Calculated properties

LaAg2Sn2 in P21/m was studied in r2SCAN meta-GGA, where its interband contribution to ε2 at 3 eV equals 13 and its interband contribution to ε2 at 5 eV equals 6.2.
Within HSE06 with spin–orbit coupling, electrons in the conduction band of InAsS in P21/m, #11 is found to have a peak relaxation-time-normalized power factor at 600 K with S at least 100 μV K⁻¹ in absolute value of 57 ×10¹⁰ W/(m K² s).
ScGe in Cmcm was studied in r2SCAN meta-GGA, where its axial thermal expansivity (1/a)(da/dT) at 300 K equals 7.0 10⁻⁶/K, its axial thermal expansivity (1/b)(db/dT) at 300 K equals 12.0 10⁻⁶/K and its linear thermal expansion coefficient along the c axis at 300 K equals 15.2 10⁻⁶/K.
intermetallic Mg3Au2Zn2 in Cmmm, #65 was studied in r2SCAN meta-GGA, where its second-order elastic constant C44 equals 20.4 GPa, its second-order elastic constant C55 equals 38.9 GPa and its second-order elastic constant C66 equals 47.8 GPa.
Fm-3m Ag(111) on P63/mmc Ru(0001), fit 4 was studied in r2SCAN+rVV10, where its work of separation (WoS) equals 3.05 J m⁻², its shortest interfacial contact distance equals 2.67 Å and its contact potential difference Φ(film) − Φ(substrate) equals -0.535 eV.
ordered GeTe0.5Se0.5 in R-3m, #166 was studied in r2SCAN meta-GGA, where its energy above hull (E_hull) equals 97 meV/atom, its atomization energy per atom equals 3.19 eV/atom, its crystallographic density Dx equals 5.99 g/cm^3 and its energy of formation including the spin-orbit interaction equals -0.049 eV/atom.
Within r2SCAN+U, layered MnLi2O3 in C2/m, #12 is found to have an energy above hull (E_hull) of 0.0 meV/atom and a crystallographic density Dx of 3.93 g/cm^3. Experimentally, MnLi2O3 (C2/m) has a density of 3.868 g/cm³ (monoclinic C/2m, powder, pycnometry).
amorphous silicon aluminum calcium oxynitride (Al/(Si+Al+Ca) = 0.22, Ca/(Si+Al+Ca) = 0.06, N/(N+O) = 0.7) was studied in r2SCAN meta-GGA (remark: a learned potential made the glass), where its low-frequency dielectric constant equals 8.253.
Within r2SCAN+rVV10, a-Se0.71As0.16Sn0.13 (remark: a learned potential made the glass) is found to have a dens. of 4.591 g/cm^3, a Young's modulus (Y) of 16.567 GPa, a mean coordination number (MCN) of 2.507, a mean nearest-neighbour bond distance of 2.485 Å and a formation energy E_f of -0.112 eV/atom.
Within r2SCAN meta-GGA, LaCeBeN3 in P21/m is found to have an energy above hull (E_hull) of 20 meV/atom, an atomization energy per atom of 5.79 eV/atom and a crystallographic density Dx of 6.28 g/cm^3.
Within PET-OMat-S (machine-learned potential), ZnMg2BN3 in P63/mmc, #194 is found to have a softest optical mode frequency at q = 0 (negative if unstable) of 42.42 cm-1.
silver bismuth sulfide (Ag5BiS4) in Immm, #71 was studied in r2SCAN with spin–orbit coupling, where its spin splitting of the valence band equals 0.00 meV, its valence-band spin-splitting strength αv equals 0.00 eV Å, its spin-orbit-induced spin splitting in the conduction band equals 0.00 meV and its conduction band spin splitting parameter αc equals 0.00 eV Å.
intermetallic V3Re(331) surface in Fm-3m, #225 was studied in r2SCAN meta-GGA, where its E_vac − EF equals 4.38 eV.
vanadium(III) oxychloride in Pmmn, #59 was studied in r2SCAN+rVV10, where its largest on-site spin moment equals 1.861 Bohr magnetons. Measurements on VOCl (Pmmn) find an ordered moment of 1.3 μB (for V, roughly, at 2 K, by neutron diffraction, on a powder).
Within r2SCAN meta-GGA, cerium nickel phosphide (CeNiP) in P63/mmc, #194 is found to have a formation enthalpy of -1.27 eV/atom.
Ti0.6Ca0.4O1.16N0.29 deposited on gallium nitride was studied in r2SCAN with hybrid band edges (remark: a learned potential made the glass), where its valence band offset (VBO, hole barrier) equals -0.126 eV.
intermetallic LiVOsSn in F-43m, #216 was studied in r2SCANh, where its volume per atom equals 14.6 Å³ per atom.
RuOs3Te4Se4 in C2/m was studied in r2SCAN meta-GGA, where its crystallographic density Dx equals 9.813 g/cm^3, its mean nearest-neighbor separation equals 2.541 Å, its a-axis lattice constant equals 10.32 Å, its b lattice parameter equals 7.899 Å, its lattice constant c equals 7.863 Å and its lattice angle β of the conventional cell equals 127.7 degrees.
Fr2PdS2 in Immm was studied in r2SCAN+rVV10, where its electric field gradient (EFG) Vzz at francium nuclei equals -19.3 ×10²¹ V/m², its asymmetry parameter η of the Fr EFG tensor equals 0.95, its electric field gradient (EFG) Vzz at sulfur nuclei equals -10.4 ×10²¹ V/m², its asymmetry parameter η of the S EFG tensor equals 0.36, its absolute value of the nuclear quadrupole coupling constant of sulfur equals 17.4 MHz and its highest zero-field quadrupole resonance frequency of the S nuclei equals 8.89 MHz.
Within r2SCAN meta-GGA, Ag6F5 in C2/m is found to have an interband contribution to ε2 at 0.5 eV of 0.00, an interband contribution to ε2 at 0.75 eV of 0.00, an interband contribution to ε2 at 1 eV of 0.25, an interband contribution to ε2 at 1.25 eV of 2.6, an interband contribution to ε2 at 1.5 eV of 2.8 and an interband contribution to ε2 at 2 eV of 5.0.
half-Heusler titanium cobalt antimonide was studied in r2SCAN+D3, where its calculated electronic band gap equals 1.22 eV.
intermetallic Co2GaPb in Fm-3m, #225 was studied in r2SCAN meta-GGA, where its net magnetization equals 0.42 μB/atom.
ScGaS3 in P61 was studied in r2SCAN meta-GGA, where its formation enthalpy equals -1.43 eV/atom.
Within PET-MAD-S 1.6+D3(BJ) (machine-learned potential), calcium cadmium zinc sulfide (Ca2CdZnS4) in Pmm2, #25 is found to have a volume per atom of 26.0 Å³ per atom.